First-principles data

In the lab, ZnIn2S4 (R3m) shows a refractive index of 2.5 (single crystal, at 480 nm, interference fringes at 10 micrometre wavelength). According to r2SCAN+rVV10 shifted to the HSE06 gap, 3R-zinc indium sulfide has a refractive index at 589 nm (across c) of 2.65 and a refractive index at 589 nm (along c) of 3.09. At the r2SCAN shifted to the HSE06 gap level, Be2PbBaF8 (C2/m) shows a refractive index at 589 nm (along a) of 1.52, a refractive index at 589 nm (along b) of 1.53 and a refractive index at 589 nm (perpendicular to the ab plane) of 1.55. At the r2SCAN shifted to the HSE06 gap level, BaCu2GeS4 (I-42m) shows a refractive index at 589 nm (across c) of 2.82 and a refractive index at 589 nm (along c) of 2.57. According to r2SCAN shifted to the HSE06 gap with spin–orbit coupling, LaNaPo2 (R-3m) has a refractive index at 589 nm (across c) of 4.27 and a refractive index at 589 nm (along c) of 3.56. According to r2SCAN shifted to the HSE06 gap, SnNa15Ge8P (Cmcm) has a refractive index at 589 nm (along a) of 3.34, a refractive index at 589 nm (along b) of 4.04 and a refractive index at 589 nm (along c) of 4.10. According to r2SCAN shifted to the HSE06 gap, AuAgSe4 (P2/c) has a refractive index at 589 nm (nearly perpendicular to the bc plane) of 3.01, a refractive index at 589 nm (along b) of 3.43 and a refractive index at 589 nm (at 7° from c) of 4.30. According to r2SCAN shifted to the HSE06 gap, BeZnSe2 (Pmc2_1) has a refractive index at 589 nm (along a) of 2.49, a refractive index at 589 nm (along b) of 2.52 and a refractive index at 589 nm (along c) of 2.53. At the r2SCAN+rVV10 shifted to the HSE06 gap level, C14H11NO2S (P-1) shows a refractive index at 589 nm (at 46° from c) of 1.76, a refractive index at 589 nm (at 46° from a) of 1.78 and a refractive index at 589 nm (another way at 46° from a) of 1.99. According to r2SCAN+U+rVV10 shifted to the HSE06 gap, Co2CdBr6 (C2/m) has a refractive index at 589 nm (along b) of 1.95, a refractive index at 589 nm (at 6° from c) of 1.97 and a refractive index at 589 nm (nearly perpendicular to the bc plane) of 1.98. According to r2SCAN shifted to the HSE06 gap, Ga2BaAs2O7 (R32) has a refractive index at 589 nm (across c) of 1.79 and a refractive index at 589 nm (along c) of 1.73. At the r2SCAN+rVV10 shifted to the HSE06 gap level, AuPbF5 (C2/c) shows a refractive index at 589 nm (at 27° from c) of 1.68, a refractive index at 589 nm (along b) of 1.89 and a refractive index at 589 nm (at 37° from a) of 1.95. According to r2SCAN+rVV10 shifted to the HSE06 gap, TbSrNaCl6 (P-31c) has a refractive index at 589 nm (across c) of 1.70 and a refractive index at 589 nm (along c) of 1.69. According to r2SCAN+rVV10 shifted to the HSE06 gap, HgTl4Br6 (P4/mnc) has a refractive index at 589 nm (across c) of 2.38 and a refractive index at 589 nm (along c) of 2.47. At the r2SCAN+U shifted to the HSE06 gap level, FeTi4P6O24 (P-1) shows a refractive index at 589 nm (at 24° from c) of 1.93, a refractive index at 589 nm (at 32° from a) of 1.93 and a refractive index at 589 nm (at 44° from b) of 1.94. According to r2SCAN+rVV10 shifted to the HSE06 gap, Sr4AsS2Cl (I4/mmm) has a refractive index at 589 nm (across c) of 2.57 and a refractive index at 589 nm (along c) of 2.58. At the r2SCAN shifted to the HSE06 gap with spin–orbit coupling level, Bi2Sr5OS (P4/mmm) shows a refractive index at 589 nm (across c) of 3.00 and a refractive index at 589 nm (along c) of 3.05. At the r2SCAN+rVV10 shifted to the HSE06 gap level, Cu2Al2Te3S (C2) shows a refractive index at 589 nm (along b) of 3.01, a refractive index at 589 nm (at 16° from c) of 3.04 and a refractive index at 589 nm (at 42° from a) of 3.06. At the r2SCAN+rVV10 shifted to the HSE06 gap level, Np2AcRb3S6 (C2/m) shows a refractive index at 589 nm (perpendicular to the ab plane) of 2.15, a refractive index at 589 nm (along b) of 2.82 and a refractive index at 589 nm (along a) of 2.83. According to r2SCAN+U shifted to the HSE06 gap, MnMg2BiO6 (R3) has a refractive index at 589 nm (across c) of 2.91 and a refractive index at 589 nm (along c) of 3.00. According to r2SCAN shifted to the HSE06 gap, Sn2ZrCu2S5 (C2/m) has a refractive index at 589 nm (at 15° from c) of 3.99, a refractive index at 589 nm (along b) of 4.65 and a refractive index at 589 nm (at 44° from a) of 5.25. According to r2SCAN shifted to the HSE06 gap, Gd2WO6 (P2/c) has a refractive index at 589 nm (along b) of 2.15, a refractive index at 589 nm (at 45° from a) of 2.15 and a refractive index at 589 nm (at 31° from c) of 2.24.